Calculations on orthorhombic Ti3MoAl2 (Cmmm) (+1.5% equibiaxial strain in (100)) with PET-MAD-S 1.6 (machine-learned potential) yield a volume of 16.3 Å³ per atom.
When LuTaO4 (P2/c) is measured, the volume is 11.92 Å³/atom (diffraction). Calculations on orthorhombic LuTaO4 (Cmcm) with r2SCAN+D3(BJ)-ATM yield a volume of 15.4 Å³ per atom.